Q: What does r2SCAN+rVV10 give for monoclinic CsSbS₂ in P2₁/c?
A: The Sb quadrupolar coupling magnitude is 373 MHz and the frequency of the uppermost Sb NQR line is 105 MHz.

Q: What does r2SCAN give for the δ-FeAl₃Si₂ (010) surface in Pbcn (no spin)?
A: The work function is 4.32 eV.

Task: estimate the HSE06 result for orthorhombic CsDyZnTe₃ in Cmcm (remark: 4f levels left out).
Answer: theoretical minimum direct energy gap 2.13 eV
Measurements on CsDyZnTe3 (Cmcm) find a band gap of 2.12 eV (approximate value).

Task: estimate the r2SCAN result for trigonal CsCu₃O₂ in P3̄m1 (at 300 K).
Answer: median mean free path of heat-carrying phonons 3.4 nm, median heat-carrier speed 1.4 km/s and median relaxation time τ of the heat carriers 2.4 ps

Task: estimate the r2SCAN result for hexagonal Sm₂Zn₆Ge₃ in P6̄2m.
Answer: mean atomic volume 18.2 Å3/atom
In the lab, Sm2Zn6Ge3 (P-62m) shows a volume of 18.48 Å³/atom (diffraction).

Task: estimate the r2SCAN result for hexagonal SrCaGa₂Si₂ in P6₃/mmc.
Answer: interband imaginary permittivity ε″ at 0.5 eV 4.6, interband imaginary permittivity ε″ at 0.75 eV 32, interband imaginary permittivity ε″ at 1 eV 15, interband imaginary permittivity ε″ at 1.25 eV 8.6, interband imaginary permittivity ε″ at 1.5 eV 8.5 and interband imaginary permittivity ε″ at 2 eV 11

Q: What does r2SCAN give for CaMg14Ti in P-6m2 (remark: metallic, and in good metals electrons carry most of the heat)?
A: The bulk/shear modulus ratio is 2.49, the longitudinal elastic wave velocity (v_l) is 5.59 km/s, the transverse sound velocity is 2.86 km/s, the average sound speed v_avg is 3.20 km/s, the characteristic Debye temperature Θ is 334 K and the minimum lattice thermal conductivity is 0.77 W/(m K).

Q: What does HSE06 give for orthorhombic KCuPaS₃ in Cmcm?
A: The theoretical band gap is 2.08 eV.

Q: What does r2SCAN give for orthorhombic FeSn₂₂SbO₄₈ in Cmm2 (remark: the magnetic order is undecided)?
A: The largest site-resolved magnetic moment is 3.98 μB, the spontaneous magnetization is 0.07 T and the ferromagnetic stabilization energy relative to the lowest competing magnetic order is 0.0 meV per magnetic atom.

Q: What does r2SCAN give for monoclinic La₂Ti₄O₁₁ in C2/c?
A: The ε_∞ is 4.89, the ionic permittivity is 22.0, the n is 2.21, the optical anisotropy Δn is 0.130, the reflectivity below the band gap is 0.142 and the α_el is 29.0 Å³ per formula unit.

Q: What does r2SCAN+SOC give for holes in La3ZnAlS7 in P63?
A: The thermoelectric power (TEP) at 900 K with doping of 1e+18 per cubic centimetre is 715 μV K⁻¹, the thermoelectric power (TEP) at 900 K with doping of 1e+19 per cubic centimetre is 517 μV K⁻¹, the thermoelectric power (TEP) at 900 K with doping of 1e+20 per cubic centimetre is 321 μV K⁻¹ and the thermoelectric power (TEP) at 900 K with doping of 1e+21 per cubic centimetre is 137 μV K⁻¹.

Q: What does r2SCAN give for tetragonal PuCoBC in P4/nmm?
A: The theoretical energy gap including spin-orbit interaction is 0.00 eV.

Task: estimate the r2SCAN result for tetragonal MnPd₄Au₄ in I4/mmm.
Answer: spontaneous magnetization 0.37 T and spin polarization at E_F -12 %

Q: What does r2SCAN give for BaMg2Hf2O7 in I4/mmm (at 300 K)?
A: The phonon thermal conductivity (κ_ph) is 4.0 W/(m K), the isotopically pure lattice thermal conductivity is 4.0 W/(m K), the lattice thermal conductivity of a polycrystal with 100 nm grains is 3.2 W/(m K), the lattice component of thermal diffusivity is 1.5 mm²/s, the C_V is 2.60 MJ/(m³ K) and the mode-heat-capacity-weighted average anharmonic linewidth as a percentage of frequency is 4.2.

Q: What does r2SCAN give for Rb2CdSnO4 in I-4?
A: The density is 4.97 g/cm^3 and the decomposition energy ΔE_d (compound minus competing phases) is 47 meV atom⁻¹.

Task: estimate the r2SCAN+rVV10 result for tetragonal Sc₄SbTe₃ in I4/mmm.
Answer: zz component of the Sb electric-field-gradient tensor in its principal axis system -4.59 ×10²¹ V/m², (V_xx − V_yy)/V_zz at the Sb site 0.00, Sb quadrupolar coupling magnitude 60.3 MHz and frequency of the uppermost Sb NQR line 18.1 MHz